DFT results

Calculations on Li on Cd's site in MgCdSe2 (R3m) with r2SCAN+rVV10 with HSE06 band edges (remark: further charges may be stable) yield a full width at half maximum of the emission band at 300 K for electron capture at charge 0 of 0.42 eV.
Calculations on conduction electrons in tetragonal ordered Sn0.25Ge0.5Si0.25 (I-42d, no. 122) with r2SCAN + SOC (remark: The undoped crystal's own electrons and holes change the coefficient by 10 μV/K or more up to 10¹⁸ per cm³ at 600 K and up to 10¹⁹ at 900 K, and the second set's often at heavier doping and lower temperature too. Those values hang on the gap, and on giving electrons and holes the same relaxation time. r2SCAN usually makes a gap too narrow. HSE06 gives these bands a gap of 0.92 eV) yield a (S²σ/τ)_max at T = 300 K subject to abs(S) ≥ 100 μV/K of 20 ×10¹⁰ W/(m K² s).
Calculations on hexagonal Lu5Ni19B6 (P6/mmm, no. 191) with r²SCAN yield a reflectivity for light of wavelength 450 nm of 58 %, a reflectivity for light of wavelength 550 nm of 61 %, a reflectivity for light of wavelength 633 nm of 62 % and a reflectivity for light of wavelength 650 nm of 62 %.
With HSE, we obtain for vacancy-ordered double perovskite cesium platinum iodide a computed largest energy gap near the Fermi level of 1.359 eV and a computed occupied-unoccupied gap of 1.359 eV. Measurements on it find an optical gap of 1.3 eV (powder, UV-vis-NIR with integrating sphere).
Calculations on K2CaZrSe4 (P2/m) with r2SCAN+rVV10 yield a volume of 27.5 Å³/atom.
With r2SCAN+rVV10 with HSE06 band edges, we obtain for Pm-3m ZrIr3(111) on C2/c Nb2O5(100) (remark: this method failed a lab check: a barrier's change between two metals on one substrate) a Schottky barrier to the conduction band of 0.760 eV and a Schottky barrier to the valence band of 3.35 eV.
Calculations on Mn3Ru4Al (Pmmm) with r²SCAN yield an ε′(633 nm) of 2.7 and an ε″(633 nm) of 26.
Calculations on hexagonal ordered Rb0.5K0.5Te (P-62m, no. 189) with r2SCAN+rVV10 yield a 4p orbital population per Rb atom (occupied states) of 6.0, a rubidium 4p band centre (filled states only, valence band top at zero) of -11.08 eV, a 3p orbital population per K atom (occupied states) of 6.0, a potassium 3p band centre (filled states only, valence band top at zero) of -14.00 eV, a 5s orbital population per Te atom (occupied states) of 1.8 and a tellurium 5s band centre (filled states only, valence band top at zero) of -10.18 eV.
Calculations on Ge substituting for N in ZnN2O6 (Pa-3) (1 in 8) with GGA-PBEsol yield a substitutional energy of -0.42 eV.
With HISS, we obtain for tetragonal Zr3Ge (I-4, no. 82) an average DOS within approximately ±0.4 eV of the Fermi level of 0.712 states/eV per atom.
With r2SCAN+rVV10, we obtain for (Ta2O5)0.439(TiO2)0.561 glass (remark: a learned potential made the glass) an optical relative permittivity ε_opt of 4.71 and a static dielectric constant ε0 of 24.2.
With r2SCAN+rVV10, we obtain for La4BiSb2 (I-42d) a shear modulus μ of 28.5 GPa, a Young's modulus (Y) of 71.5 GPa, a Poisson's coefficient ν of 0.25, a density of 7.25 g/cm³, a bulk modulus (K) of 48.4 GPa and a universal anisotropy factor AU of 0.29.
With r²SCAN, we obtain for monoclinic CsAg2F7 (C2/c, no. 15) an electron DOS mass mde of 13 m_0, a Nc at 300 K of 1.2e+21 cm^-3, a spacing of the two lowest CBs of 0.00 eV, a hole mass of 7.6 m_0, a m*_DOS,h of 7.7 m_0 and an effective DOS Nv (T = 300 K) of 5.4e+20 cm^-3.
With a thermal average over PBEsol's bands (fitted to HSE06's), we obtain for tetragonal AgCuAl2S4 (I-42m, no. 121) a m*_cond (electrons, HSE06 bands) of 0.262 m_0.
With r²SCAN, we obtain for orthorhombic Y2MgCo2 (Cmmm, no. 65) a plasma frequency ωp of 2.66 eV, a root-mean-square Fermi velocity of 2.95 ×10⁵ m/s, a product of electrical resistivity ρ and carrier mean free path λ of 22.6 ×10⁻¹⁶ Ω m², a minimum plasma frequency of 2.58 eV, a max. plasma freq. of 2.79 eV and a best-axis ρλ of 19.5 ×10⁻¹⁶ Ω m².
With HSE06+D3(BJ), we obtain for alpha-SnO (P4/nmm) a min. optical phonon freq. at Γ (imag. as negative) of 120.6 1/cm.